Calculated properties

Formula; Space group; System; Method; Remark; Result; experiment
As4Cu2Mg2Sr3; P-3m1; C(As), 2d (1/3, 2/3, z) with z = 0.61; r²SCAN with HSE06 band edges; -; "(0/-1) charge transition level above the VBM 0.02 eV; (0/-1) charge transition level below the CBM 0.98 eV"; -
TlY5Se4; I4/m; -; r²SCAN+rVV10; -; calculated E_gap 0.00 eV; -
Ag2O4SiZn; I-4; -; hybrid DFT (HSE06); -; volume per atom 13.1 Å^3/atom; Ag2O4SiZn (Pc): volume 12.98 Å³/atom (diffraction)
Pd2TiIn; Fm-3m; -; BLYP; -; volume per atom 17.7 Å^3/atom; -
PdSi/CdSe(10-10) stack; -; -; DFT (r2SCAN); -; interface energy 0.74 J m⁻²; -
IrO6Sr2Y; Fm-3m; -; DFT (r2SCAN); -; "abs. cross section per particle volume (small sphere in water, 400–700 nm) 8.1 μm²/μm³; abs. cross section per particle volume (small sphere in water, 700–1350 nm) 2.4 μm²/μm³"; -
Fm-3m TiN(100) on a Cmc2_1 BaZnF4(010) substrate; -; -; r²SCAN+rVV10 with HSE06 band edges; this method failed a lab check: a barrier's change between two metals on one substrate; "Schottky barrier to the conduction band 0.364 eV; Schottky barrier to the valence band 6.80 eV"; -
barium monotelluride (BaTe); P6_3/mmc; N(Te), optimal growth conditions for forming the defect; r²SCAN+rVV10 with HSE06 band edges; further charges may be stable; "formation energy at the VBM for charge state +2 1.37 eV; formation energy at the VBM for charge state +1 1.36 eV; formation energy at the VBM for charge state -1 3.88 eV"; -
gamma'-Bi2MoO6; -; -; r²SCAN+rVV10; -; εs 28.1; -
zinc monoxide (ZnO); P6_3mc; -; hybrid DFT (HSE06); -; calculated E_gap 2.44 eV; ZnO (phase not stated): band gap 3.2 eV (near room temperature)
Ba2S2Te2Zr; I4/mmm; -; r²SCAN+rVV10; -; "energy above hull (E_hull) 0.0 meV atom⁻¹; atomisation energy per atom 5.13 eV per atom; calculated density 5.18 g/cm^3; formation energy with SOC -2.042 eV per atom"; -
AgCaP; P-62m; Ag(i), optimal growth conditions for forming the defect; r²SCAN with HSE06 band edges; -; formation energy with the Fermi level at midgap 3.37 eV; -
Co2InSc; Cmmm; -; r²SCAN+rVV10; -; DOS within ~0.4 eV of EF 0.422 states/eV per atom; -
gold (Au); Im-3m; -; DFT (r2SCAN); -; "calculated density 18.59 g/cm^3; lattice constant a 3.277 Å"; Au (Fm-3m): density 19.3 g/cm³ (pure)
Cd7(BF4)2S6; P-4; -; r²SCAN+rVV10; -; E_form -1.74 eV per atom; -
ordered Rb0.5K0.5Cl; R-3m; -; DFT (r2SCAN); -; Eg (r2SCAN, no SOC) 5.76 eV; -
Ir2PtV; Ama2; -; DFT (r2SCAN); -; "V 3d PDOS at EF (states/eV/V atom) 0.89; Ir 5d PDOS at EF (states/eV/Ir atom) 0.50; Pt 5d PDOS at EF (states/eV/Pt atom) 0.47"; -
Sr2ScSbO6; P21/c; -; DFT (r2SCAN); -; E_form -2.96 eV per atom; -
Ga2Mg3S6; R3; -; r²SCAN+rVV10; -; "calculated density 2.69 g/cm^3; energy relative to competing phases 73 meV atom⁻¹; atomisation energy per atom 3.96 eV per atom"; -
BiInS; C2/m; two-dimensional structure, 2 layers thick; rVV10; -; cleavage energy 0.43 J m⁻²; -
α-quartz silicon(IV) oxide; -; B(i) migration, charge state +3; hybrid DFT (HSE06); this method missed its lab check; energy barrier to migration along [0 0 1] 0.75 eV; -
1T-NbTe2; P-3m1; -; HSE06+D3(BJ); -; lowest Γ-point phonon frequency excluding acoustic modes (imaginary reported as negative) 122.4 cm-1; -
BeCa2P2; Cmc2_1; -; DFT (r2SCAN); -; "hole effective mass along [100] 0.18 m_e; mh* (∥ b) 0.91 m_e; hole effective mass along c 1.0 m_e"; -
BaInRhZn2; P4/mmm; -; DFT (r2SCAN); -; "In quadrupolar coupling magnitude 588 MHz; highest In NQR frequency 98.1 MHz"; -
SSc2Si; Cmcm; V(S)^×; hybrid DFT (HSE06); -; change in total cell magnetization due to one vacancy 0.00 μ_B; -
GeO5Sr3; I4/mcm; -; DFT (r2SCAN); -; "C11 142 GPa; C12 42.1 GPa; C13 68.1 GPa; C33 161 GPa; C44 67.1 GPa; C66 48.9 GPa"; -
AlO11Sr2Ta3; R-3c; -; DFT (r2SCAN); -; E_form -3.26 eV per atom; -
Pb4(BO3)2(SO4); P21/c; -; DFT (r2SCAN); -; "energy above hull (E_hull) 2 meV atom⁻¹; atomisation energy per atom 5.04 eV per atom; calculated density 6.91 g/cm^3; formation energy with SOC -1.729 eV per atom"; density 7 g/cm³ (monoclinic, X-ray density)
F6NiTl2; F-43m; -; DFT (r2SCAN); -; "calculated density 6.64 g/cm^3; atomisation energy per atom 3.61 eV per atom"; -
As2CaRu2; I4/mmm; -; HSE06 + spin-orbit coupling; -; "intrinsic σ/τ at 300 K 360 ×10¹⁸ per Ω m s; intrinsic σ/τ at 600 K 360 ×10¹⁸ per Ω m s; intrinsic σ/τ at 900 K 360 ×10¹⁸ per Ω m s"; -
BaBiEu2Na3Sb2; Amm2; -; r²SCAN+rVV10; -; "me* (DOS) 0.50 m_e; effective density of states at the conduction band edge at 300 K 9e+18 cm^-3; energy of the next same-spin conduction band above the lowest conduction band 0.33 eV; hole effective mass 39 m_e; mdh* 15 m_e; effective density of states for holes at T = 300 K 1.4e+21 cm^-3"; -
HfPd8Sb2; Immm; -; DFT (r2SCAN); -; average imaginary part of the interband relative permittivity (800–2500 nm) 38; -